Computed values

Calculations on vanadium on the silicon site in 3C-silicon carbide (space group #216) with r2SCAN with HSE06 band edges (remark: further charges may be stable) yield an E_ZPL (hole capture, initial charge 0) of 1.40 eV, a relaxation energy for hole capture in charge state 0 of 0.29 eV, a mean energy of the phonons coupled to hole capture by a centre of charge 0 of 92 meV, a lower-bound Huang-Rhys factor for capture of a hole by the defect with charge 0 of 3.1, a classical NMP hole-capture barrier (initial charge state 0) of 1.08 eV and a photoluminescence peak energy for radiative recombination of a valence-band hole with the defect in charge state 0 of 1.11 eV. Calculations on Bi3YO6 (space group #148) with r²SCAN yield a bulk modulus B of 54 GPa. Calculations on cubic BeSe(110) with a spinel ZnRh2O4(110) overlayer with r2SCAN+rVV10 yield a W_sep of 1.91 J/m^2, a shortest interatomic distance across the interface of 1.50 Å and an interfacial dipole energy of -0.0945 eV. Calculations on ErPdAsP (space group P4/nmm) with PBEsol+SOC yield a total magnetic moment per atom of 0.58 Bohr magnetons per atom. Calculations on fluorcaphite (SrCa4P3O12F) with r²SCAN yield a stiffness matrix element C11 of 157 GPa, a stiffness matrix element C12 of 54.6 GPa, a stiffness matrix element C13 of 60.5 GPa, a stiffness matrix element C33 of 174 GPa and a stiffness matrix element C44 of 45.4 GPa. Calculations on LaPdAu2Zn2 (space group Cmmm) with r²SCAN yield a bare conduction-electron plasma energy Ep of 5.57 eV, a minimum unscreened ħω_p over polarizations of 4.56 eV, a lowest bulk plasmon energy of 9.27 eV, a plasmonic quality factor −ε1/ε2 at 633 nm of 0.85, a solar absorptivity of the opaque material of 34 % and a luminous transmittance of a 10 nm thick film of 43 %. Calculations on Mn6Ta3Ti3Ge5Si (space group #38) (double counting: fixed, bands: r2scan, kelvin: 600) with r2SCAN+DMFT at 600 K with a fixed double counting yield a minimum of the magnetic-ion character at the VBM and at the CBM (DMFT, 0 if gapless or if the gap is set by a wide band) of 0.00 %. With HISS, we obtain for Cu2Ag7(0001) (space group #148) (13.6 Å thick) a density of electronic states g(E) within roughly 0.2 eV on either side of the Fermi level of 0.253 states/eV per atom. Calculations on Cd2SO4 (space group #13) with MACE-MPA-0+D3(BJ) (machine-learned potential) (remark: doubtful) yield an arithmetic mean of the Voigt and Reuss shear moduli of 14.84 GPa, a VRH Young's modulus of 39.82 GPa and a νH of 0.341. In experiments on Ni3InN (Pm-3m), a = 3.845 Å (powder diffraction). With r²SCAN, we obtain for Ni3InN (space group Pm-3m) a unit-cell parameter a of 3.837 Å. Calculations on PtPdNbTa (space group #99) with r²SCAN yield a bulk modulus B of 223 GPa. With PET-OMat-S (machine-learned potential), we obtain for NiPd4Al5 (space group P4/mmm) a lowest ω_opt(Γ) (< 0 if imaginary) of 62.16 cm^-1. Calculations on Ir2CrMo (space group #25) with r²SCAN yield a Bader partial charge averaged over Mo sites of 0.90 e, a Bader partial charge averaged over Cr sites of 0.96 e and a Bader partial charge averaged over Ir sites of -0.93 e. Calculations on Ga2Zn3Rh2 (space group #12) with r²SCAN yield a Bader partial charge averaged over Rh sites of -0.76 e, a Bader partial charge averaged over Zn sites of 0.27 e and a Bader partial charge averaged over Ga sites of 0.36 e. Calculations on ZrHfSi2As2 (space group #99) with PBEsol (remark: doubtful) yield a density of electronic states g(E) within roughly 0.2 eV on either side of the Fermi level of 0.321 states/eV per atom. Calculations on Hf2CoPt (space group Cmcm) with r²SCAN yield a largest sphere-integrated spin magnetic moment of 1.55 μB.